{"formula": "Hf2Zr5B4N4", "sg": "R3m", "xc": "r²SCAN", "volume [Å³ per atom]": 12.1}
{"formula": "Sr2MnGe2O7 melilite", "xc": "r2SCAN+U", "volume [Å³ per atom]": 15.2}
{"formula": "YNi3Al4", "sg": "Im-3m", "xc": "PBEsol", "volume [Å³ per atom]": 14.7}
{"formula": "TaPt", "sg": "P4/nmm", "case": "biaxially strained by -1.5% in the (100) plane", "xc": "MS-B86bl", "volume [Å³ per atom]": 16.3}
{"formula": "α′-Ag3In", "sg": "Pm-3m", "experiment": "volume 17.79 Å³/atom (diffraction)", "xc": "PET-OMat-S (machine-learned potential)", "volume [Å³ per atom]": 19.0}
{"formula": "Li4CoF6", "sg": "Cmcm", "xc": "r2SCAN+U", "volume [Å³ per atom]": 8.8}
{"formula": "C10H14O4Pt", "sg": "P-1", "case": "at p = 3 GPa", "experiment": "C10H14O4Pt (P-1) at ambient pressure: volume 9.54 Å³/atom (200 K, diffraction)", "xc": "r2SCAN+rVV10", "volume [Å³ per atom]": 7.8}
{"formula": "Ag10AlCd", "sg": "C2/m", "case": "biaxially strained by -2.25% in the (010) plane", "xc": "PBEsol", "volume [Å³ per atom]": 16.4}
{"formula": "YScSb", "sg": "I4/mmm", "xc": "r2SCAN+rVV10", "volume [Å³ per atom]": 25.6}
{"formula": "TaAu4", "sg": "C2/m", "xc": "HISS", "volume [Å³ per atom]": 17.1}
{"formula": "C14H18Cl4MoN2", "sg": "C2/m", "experiment": "volume 11.22 Å³/atom (293 K, diffraction)", "xc": "r2SCAN+rVV10", "volume [Å³ per atom]": 10.5}
{"formula": "PbSnCuSe3", "sg": "P21/m", "xc": "PBEsol", "volume [Å³ per atom]": 24.3}